Calculated properties

With Boltzmann equation in r2SCAN+rVV10, we obtain for the magnesium cadmium selenide MgCdSe2 (P-4m2, no. 115) a wave-like tunneling fraction of the lattice thermal conductivity at room temperature from the Boltzmann transport equation with r2SCAN of 0.95 %, a highest-to-lowest directional ratio of lattice thermal conductivity κ_l at room temperature obtained by solving the BTE with r2SCAN force constants of 1.20, a smallest principal value of the lattice thermal conductivity tensor at room temperature from the Boltzmann transport equation with r²SCAN of 6.01 W m-1 K-1, a mean fractional phonon linewidth at room temperature from r²SCAN Boltzmann transport calculations of 1.24 %, an average lattice thermal conductivity at room temperature from the Boltzmann transport equation with r2SCAN of 6.82 W m-1 K-1 and a mean phonon thermal conductivity κ_ph at room temperature and 20 nm grain size calculated using r2SCAN with van der Waals corrections of 2.12 W m-1 K-1. Calculations on the calcium indium fluoride CaIn2F8 (C2/m, no. 12) with Boltzmann equation in r2SCAN yield a wave-like tunneling fraction of the lattice thermal conductivity at room temperature from the Boltzmann transport equation with r2SCAN of 20.00 %, a highest-to-lowest directional ratio of lattice thermal conductivity κ_l at room temperature obtained by solving the BTE with r2SCAN force constants of 1.65, a smallest principal value of the lattice thermal conductivity tensor at room temperature from the Boltzmann transport equation with r²SCAN of 1.67 W m-1 K-1, a mean fractional phonon linewidth at room temperature from r²SCAN Boltzmann transport calculations of 5.50 % and an isotropic average of the lattice thermal conductivity at room temperature at the r2SCAN level of 2.31 W m-1 K-1. With Boltzmann equation in r2SCAN, we obtain for magnesium silicide (Fm-3m, no. 225) a wave-like tunneling fraction of the lattice thermal conductivity at room temperature from the Boltzmann transport equation with r2SCAN of 1.04 %, a highest-to-lowest directional ratio of lattice thermal conductivity κ_l at room temperature obtained by solving the BTE with r2SCAN force constants of 1.00, a smallest principal value of the lattice thermal conductivity tensor at room temperature from the Boltzmann transport equation with r²SCAN of 12.46 W m-1 K-1, a mean fractional phonon linewidth at room temperature from r²SCAN Boltzmann transport calculations of 1.39 % and an average lattice thermal conductivity at room temperature from the Boltzmann transport equation with r2SCAN of 12.46 W m-1 K-1. Measurements on Mg2Si (Fm-3m) find a thermal conductivity of 7.91 W/(m K). With Boltzmann equation in r2SCAN, we obtain for shirokshinite (KNaMg2Si4O10F2) a wave-like tunneling fraction of the lattice thermal conductivity at room temperature from the Boltzmann transport equation with r2SCAN of 9.72 %, a highest-to-lowest directional ratio of lattice thermal conductivity κ_l at room temperature obtained by solving the BTE with r2SCAN force constants of 12.60, a smallest principal value of the lattice thermal conductivity tensor at room temperature from the Boltzmann transport equation with r²SCAN of 0.91 W m-1 K-1, a mean fractional phonon linewidth at room temperature from r²SCAN Boltzmann transport calculations of 1.71 % and an average lattice thermal conductivity at room temperature from the Boltzmann transport equation with r2SCAN of 7.95 W m-1 K-1. With Boltzmann equation in r2SCAN, we obtain for scandium dioxide (C2/m, no. 12) a wave-like tunneling fraction of the lattice thermal conductivity at room temperature from the Boltzmann transport equation with r2SCAN of 1.03 %, a lattice thermal conductivity anisotropy κ_max/κ_min at room temperature (r2SCAN) of 1.18, a lattice thermal conductivity along the least conductive direction at room temperature (r2SCAN) of 22.35 W m-1 K-1, a mean fractional phonon linewidth ⟨Γ/ω⟩ at room temperature from r²SCAN of 0.8 % and an average lattice thermal conductivity at room temperature from the Boltzmann transport equation with r2SCAN of 24.40 W m-1 K-1. Calculations on Ga2AlAsSe3 (Cm, no. 8) with Boltzmann equation in r2SCAN yield a wave-like tunneling fraction of the lattice thermal conductivity at room temperature from the Boltzmann transport equation with r2SCAN of 0.00 %, a lattice thermal conductivity anisotropy κ_max/κ_min at room temperature (r2SCAN) of 2.39, a lattice thermal conductivity along the least conductive direction at room temperature (r2SCAN) of 6.29 W m-1 K-1, a mean fractional phonon linewidth ⟨Γ/ω⟩ at room temperature from r²SCAN of 0.7 % and an average lattice thermal conductivity at room temperature from the Boltzmann transport equation with r2SCAN of 9.87 W m-1 K-1. With Boltzmann equation in r2SCAN+rVV10, we obtain for Sb2OSe2 (C2/m) a wave-like tunneling fraction of the lattice thermal conductivity at room temperature from the Boltzmann transport equation with r2SCAN of 9.75 %, a highest-to-lowest directional ratio of lattice thermal conductivity κ_l at room temperature obtained by solving the BTE with r2SCAN force constants of 5.46, a smallest principal value of the lattice thermal conductivity tensor at room temperature from the Boltzmann transport equation with r²SCAN of 0.84 W m-1 K-1, a mean fractional phonon linewidth at room temperature from r²SCAN Boltzmann transport calculations of 5.21 % and an average lattice thermal conductivity at room temperature from the Boltzmann transport equation with r2SCAN of 2.15 W m-1 K-1. Calculations on sulvanite-type copper vanadium telluride (P-43m, no. 215) with Boltzmann equation in r2SCAN+rVV10 yield a wave-like tunneling fraction of the lattice thermal conductivity at room temperature from the Boltzmann transport equation with r2SCAN of 0.74 %, a highest-to-lowest directional ratio of lattice thermal conductivity κ_l at room temperature obtained by solving the BTE with r2SCAN force constants of 1.00, a smallest principal value of the lattice thermal conductivity tensor at room temperature from the Boltzmann transport equation with r²SCAN of 6.78 W m-1 K-1, a mean fractional phonon linewidth at room temperature from r²SCAN Boltzmann transport calculations of 0.75 % and an average lattice thermal conductivity at room temperature from the Boltzmann transport equation with r2SCAN of 6.78 W m-1 K-1. Calculations on Ga2GeTe (I-42d, no. 122) with Boltzmann equation in r2SCAN yield a wave-like tunneling fraction of the lattice thermal conductivity at room temperature from the Boltzmann transport equation with r2SCAN of 1.53 %, a highest-to-lowest directional ratio of lattice thermal conductivity κ_l at room temperature obtained by solving the BTE with r2SCAN force constants of 1.10, a smallest principal value of the lattice thermal conductivity tensor at room temperature from the Boltzmann transport equation with r²SCAN of 9.20 W m-1 K-1, a mean fractional phonon linewidth at room temperature from r²SCAN Boltzmann transport calculations of 0.93 % and an isotropic average of the lattice thermal conductivity at room temperature at the r2SCAN level of 9.8 W m-1 K-1. Calculations on 2H-tungsten ditelluride (P63/mmc, no. 194) with Boltzmann equation in r2SCAN+D4 yield a wave-like tunneling fraction of the lattice thermal conductivity at room temperature from the Boltzmann transport equation with r2SCAN of 0.00 %, an average lattice thermal conductivity at room temperature from the Boltzmann transport equation with r2SCAN of 16.45 W m-1 K-1, a mean phonon Γ/ω (r2SCAN+vdW, 300 K) of 0.4 %, a vdW-corrected r2SCAN phonon thermal conductivity κ_ph in the direction of poorest heat conduction at room temperature of 1.50 W m-1 K-1 and a highest-to-lowest directional ratio of lattice thermal conductivity κ_l at room temperature obtained by solving the BTE with r2SCAN force constants of 15.94. Calculations on hexagonal yttrium oxysulfide (P-3m1, no. 164) with Boltzmann equation in r2SCAN yield a wave-like tunneling fraction of the lattice thermal conductivity at room temperature from the Boltzmann transport equation with r2SCAN of 0.78 %, a highest-to-lowest directional ratio of lattice thermal conductivity κ_l at room temperature obtained by solving the BTE with r2SCAN force constants of 1.40, a smallest principal value of the lattice thermal conductivity tensor at room temperature from the Boltzmann transport equation with r²SCAN of 12.54 W m-1 K-1, a mean fractional phonon linewidth ⟨Γ/ω⟩ at room temperature from r²SCAN of 1.1 % and an average lattice thermal conductivity at room temperature from the Boltzmann transport equation with r2SCAN of 15.86 W m-1 K-1. With Boltzmann equation in r2SCAN, we obtain for Ag2AuGe2Si3P6 (Cm) a wave-like tunneling fraction of the lattice thermal conductivity at room temperature from the Boltzmann transport equation with r2SCAN of 32.27 %, a highest-to-lowest directional ratio of lattice thermal conductivity κ_l at room temperature obtained by solving the BTE with r2SCAN force constants of 1.26, a smallest principal value of the lattice thermal conductivity tensor at room temperature from the Boltzmann transport equation with r²SCAN of 0.65 W m-1 K-1, a mean fractional phonon linewidth at room temperature from r²SCAN Boltzmann transport calculations of 4.54 % and an average lattice thermal conductivity at room temperature from the Boltzmann transport equation with r2SCAN of 0.72 W m-1 K-1. With Boltzmann equation in r2SCAN, we obtain for SnTe (R3m) a wave-like tunneling fraction of the lattice thermal conductivity at room temperature from the Boltzmann transport equation with r2SCAN of 3.58 %, a highest-to-lowest directional ratio of lattice thermal conductivity κ_l at room temperature obtained by solving the BTE with r2SCAN force constants of 1.21, a smallest principal value of the lattice thermal conductivity tensor at room temperature from the Boltzmann transport equation with r²SCAN of 1.61 W m-1 K-1, a mean fractional phonon linewidth at room temperature from r²SCAN Boltzmann transport calculations of 3.54 % and an isotropic average of the lattice thermal conductivity at room temperature at the r2SCAN level of 1.83 W m-1 K-1. In the lab, SnTe (Fm-3m) shows a thermal conductivity of 9.1 W/(m K) (300 K). Calculations on Be3SiAs2Se2 (Pmc21, no. 26) with Boltzmann equation in r2SCAN yield a wave-like tunneling fraction of the lattice thermal conductivity at room temperature from the Boltzmann transport equation with r2SCAN of 0.20 %, a highest-to-lowest directional ratio of lattice thermal conductivity κ_l at room temperature obtained by solving the BTE with r2SCAN force constants of 1.97, a smallest principal value of the lattice thermal conductivity tensor at room temperature from the Boltzmann transport equation with r²SCAN of 39.64 W m-1 K-1, a mean fractional phonon linewidth at room temperature from r²SCAN Boltzmann transport calculations of 0.24 %, an average lattice thermal conductivity at room temperature from the Boltzmann transport equation with r2SCAN of 61.48 W m-1 K-1 and a direction-averaged κ_L (r2SCAN, 300 K, 20 nm grains) of 8.43 W m-1 K-1. With Boltzmann equation in r2SCAN, we obtain for stannite-type silver zinc tin sulfide a wave-like tunneling fraction of the lattice thermal conductivity at room temperature from the Boltzmann transport equation with r2SCAN of 9.30 %, a highest-to-lowest directional ratio of lattice thermal conductivity κ_l at room temperature obtained by solving the BTE with r2SCAN force constants of 1.84, a smallest principal value of the lattice thermal conductivity tensor at room temperature from the Boltzmann transport equation with r²SCAN of 0.87 W m-1 K-1, a mean fractional phonon linewidth at room temperature from r²SCAN Boltzmann transport calculations of 4.02 % and an isotropic average of the lattice thermal conductivity at room temperature at the r2SCAN level of 1.4 W m-1 K-1. Calculations on chalcopyrite ZnGeAs2 (I-42d) with Boltzmann equation in r2SCAN yield a wave-like tunneling fraction of the lattice thermal conductivity at room temperature from the Boltzmann transport equation with r2SCAN of 1.22 %, a lattice thermal conductivity anisotropy κ_max/κ_min at room temperature (r2SCAN) of 1.04, a lattice thermal conductivity along the least conductive direction at room temperature (r2SCAN) of 19.33 W m-1 K-1, a mean fractional phonon linewidth ⟨Γ/ω⟩ at room temperature from r²SCAN of 0.7 % and an average lattice thermal conductivity at room temperature from the Boltzmann transport equation with r2SCAN of 19.58 W m-1 K-1. When it is measured, the thermal conductivity is 11 W/(m K) (300 K).